Q: What does r2SCAN + SOC give for orthorhombic strontium arsenide Sr5As4 (No. 64) (remark: The undoped crystal's own electrons and holes change the coefficient by 10 μV/K or more up to 10¹⁸ per cm³ at 600 K and up to 10¹⁹ at 900 K, and the second set's often at heavier doping and lower temperature too. Those values hang on the gap, and on giving electrons and holes the same relaxation time. r2SCAN usually makes a gap too narrow. HSE06 gives these bands a gap of 1.03 eV)?
A: The equilibrium electron-hole pair density of the undoped crystal at 600 K is 3.8e+17 cm^-3 and the equilibrium electron-hole pair density of the undoped crystal at 900 K is 6.1e+18 cm^-3.

Task: estimate the r2SCAN result for tetragonal copper magnesium aluminum selenide CuMg2AlSe4 (No. 121) (absolute temperature 300 K).
Answer: a-axis lattice thermal conductivity 5.4 W/(m·K), b-axis lattice thermal conductivity 5.4 W/(m·K) and κ_L along c 5.6 W/(m·K)

Task: estimate the r2SCAN with hybrid band edges result for a-Ti0.7Hf0.3O2/InGaAs2 (remark: a learned potential made the glass; this method failed its lab check).
Answer: conduction band offset (insulator relative to the semiconductor) 1.657 eV and valence band offset (barrier for holes) 2.739 eV

Task: estimate the PBEsol result for monoclinic scandium indium yttrium nitride Sc2In2YN5 (No. 12).
Answer: direction-averaged hole mass m_h (harmonic mean) 0.643 m₀, Voigt–Reuss–Hill shear modulus 109.0 GPa, Young's modulus (Voigt–Reuss–Hill average) 273.3 GPa, isotropic Poisson ratio (VRH) 0.254 and longitudinal acoustic velocity (polycrystalline average) 7.166 km s⁻¹

Task: estimate the r2SCAN+rVV10 result for monoclinic Os3H2C8O8S2 (No. 15).
Answer: mean Bader charge on osmium atoms 1.03 e, mean Bader charge on hydrogen atoms -0.24 e, mean Bader charge on carbon atoms 1.01 e, mean Bader charge on oxygen atoms -1.18 e and mean Bader charge on sulfur atoms -0.62 e

Task: estimate the MS-PBEl result for tetragonal scandium manganese sulfide ScMnS2 (No. 123).
Answer: total magnetic moment per atom 1.1 μ_B/atom

Q: What does r2SCAN give for tetragonal zirconium molybdenum oxide ZrMoO4 (No. 141)?
A: The lattice parameter along the a axis is 5.011 Å and the unit-cell parameter c is 10.02 Å.

Q: What does r2SCAN+rVV10 give for Lu2O3 (100) (Ia-3) deposited on BiVO4 (010) (C2/c)?
A: The work of separation W_sep is 1.49 J/m^2, the shortest interatomic distance across the interface is 2.08 Å and the dipole potential step across the interface is -0.163 eV.

Q: What does optB86b-vdW give for tetragonal Ca-Zr-Ir compound CaZrIr2 (No. 123) (remark: doubtful)?
A: The density of states within about 0.2 eV of the Fermi energy is 0.390 states/eV per atom and the average band velocity magnitude at E_F is 5.154 10⁵ m/s.

Q: What does r2SCAN give for orthorhombic Ca-Mg-Pt-Ga compound CaMgPtGa (No. 36)?
A: The number of 5d electrons per platinum atom in filled states is 9.3, the mean energy of the filled platinum 5d states measured from the Fermi level is -3.48 eV, the number of 4s electrons per gallium atom in filled states is 1.5, the mean energy of the filled gallium 4s states measured from the Fermi level is -6.36 eV, the number of 4p electrons per gallium atom in filled states is 3.0 and the mean energy of the filled gallium 4p states measured from the Fermi level is -2.49 eV.

Task: estimate the PBEsol result for tetragonal plutonium palladium silicide PuPd2Si2 (No. 139) (+1.6% (110) biaxial strain) (remark: doubtful: the result may have an error that comes from the set-up or the analysis).
Answer: highest spin moment of any atom 4.839 Bohr magnetons

Task: estimate the HSE06 result for orthorhombic Hf-Zr-Co-Ni compound HfZrCoNi(110) (No. 38) (5.0 Å thick film).
Answer: density of states within about 0.2 eV of the Fermi energy 0.643 states/eV per atom

Q: What does PBEsol give for orthorhombic Zr-V-Nb compound ZrV2Nb3 (No. 44)?
A: The ΔH_f is 0.1 eV/atom.

Task: estimate the PBEsol result for cubic rubidium hexabromostannate.
Answer: lattice parameter along the a axis 10.641 Å
Measurements on it find a = 10.678 Å (powder X-ray diffraction).

Task: estimate the r2SCAN result for perovskite LaNO2Zr.
Answer: number of 5d electrons per lanthanum atom in filled states 1.3, occupied La 5d band centre relative to the VBM -2.88 eV, number of 4f electrons per lanthanum atom in filled states 0.2, occupied La 4f band centre relative to the VBM -1.87 eV, number of 4d electrons per zirconium atom in filled states 1.9 and occupied Zr 4d band centre relative to the VBM -3.52 eV

Q: What does r2SCAN+rVV10 give for monoclinic HfPoSe4 (No. 10)?
A: The energy above the hull (EAH) is 0.0 meV/atom, the cohesive energy is 4.13 eV/atom, the mass per unit volume is 7.05 g/cc and the formation energy with SOC is -0.750 eV/atom.

Q: What does r2SCAN give for triclinic calcium triphosphide(010) (No. 2) (outermost layer Ca, subsurface 2 P)?
A: The E_surf is 0.5 J/m^2.

Task: estimate the r2SCAN+rVV10 with HSE06 band edges result for an oxygen dopant on a bismuth site (OBi) in orthorhombic barium magnesium bismuth antimonide Ba2MgBiSb (No. 36).
Answer: (+/0) defect level above the top of the valence band 0.89 eV and (+/0) defect level below the bottom of the conduction band 0.31 eV

Task: estimate the r2SCAN result for Cu as an interstitial at the interface of Si0.5Ge0.5 on Si(110) (0.6×10¹⁴ per cm²) (remark: the alloy is an ordered stand-in).
Answer: E_seg (from bulk Si) 0.01 eV and segregation energy from bulk Si0.5Ge0.5 -0.19 eV

Task: estimate the r2SCAN+rVV10 result for monoclinic Cl2GeIK (No. 11).
Answer: size of the Ge NMR quadrupolar coupling C_Q 44.6 MHz, highest pure quadrupole resonance frequency of germanium 7.43 MHz, EFG V_zz (I) 45.1 ×10²¹ V/m², EFG asymmetry (I) 0.16, size of the I NMR quadrupolar coupling C_Q 750 MHz and highest pure quadrupole resonance frequency of iodine 224 MHz

Q: What does r2SCAN give for tetragonal barium ruthenium zinc germanide BaRuZn2Ge (No. 123)?
A: The imaginary dielectric function ε_2 (interband only) at 3 eV is 14 and the imaginary dielectric function ε_2 (interband only) at 5 eV is 7.9.

Q: What does r2SCAN+rVV10 give for orthorhombic calcium hydride bromide (No. 63)?
A: The conduction-band effective mass is 0.89 m₀.

Task: estimate the HSE06 result for monoclinic silver hafnium fluoride Ag2HfF7 (No. 15).
Answer: calculated smallest valence-to-conduction band separation at the same k-point 0.93 eV and calculated SOC-corrected band gap 0.75 eV

Q: What does PBEsol give for hexagonal La-Pt-Sn compound LaPtSn (No. 187) (-1.2% (11-20) biaxial strain)?
A: The frequency of the lowest Γ-point optical mode (negative values denote imaginary frequencies) is 80.92 1/cm.

Q: What does r2SCAN give for orthorhombic Zr-Mn compound Zr5Mn (No. 65)?
A: The interband ε_2 averaged over 800–2500 nm is 42.

Q: What does PBEsol give for a neutral Se vacancy (next to 1 Ga and 3 V) in V3FeGaSe8 (R3m) (26-atom cell) (remark: doubtful)?
A: The density of states within about 0.4 eV of the Fermi energy is 0.471 states/eV per atom, the spin polarization near E_F is -24.76 %, the net spin magnetisation per cell is 4 Bohr magnetons and the highest spin moment of any atom is 1.280 Bohr magnetons.

Q: What does r2SCAN give for HfZr3CN3 (Pm-3m)?
A: The Drude plasma frequency is 7.21 eV, the root-mean-square Fermi velocity is 9.27 ×10⁵ m/s and the ρλ is 9.00 ×10⁻¹⁶ Ω m².

Task: estimate the HSE06 result for the fluorine-strontium pair (FO–SrHf) in polar orthorhombic hafnia (No. 29).
Answer: pairing energy for F_{O}• + Sr_{Hf}′′ ⇌ (F_{O}-Sr_{Hf})′ (energy released on pairing) 0.85 eV and pairing energy for F_{O}′ + Sr_{Hf}′′ ⇌ (F_{O}-Sr_{Hf})′′′ (energy released on pairing) 0.38 eV

Task: estimate the r2SCAN with HSE06 band edges result for an aluminum dopant on a zirconium site (AlZr) in triclinic magnesium zirconium nitride Mg4ZrN4 (No. 2).
Answer: PL FWHM (300 K, electron capture, initial charge 0) 0.49 eV

Task: estimate the r2SCAN + SOC result for monoclinic strontium tin fluoride Sr2SnF8 (No. 8).
Answer: energy separation of the spin-split valence bands 2 meV and CB spin splitting 0.00 meV

Q: What does HSE06 give for monoclinic H3Mn2Mo2NaO10 (No. 12)?
A: The maximum absolute site-projected moment within Mn spheres is 4.25 Bohr magnetons.

Q: What does PBEsol give for tetragonal Br4Cs2I2Tc(100) (No. 139) (7.8 Å thick film)?
A: The vacuum work function is 5.3 eV.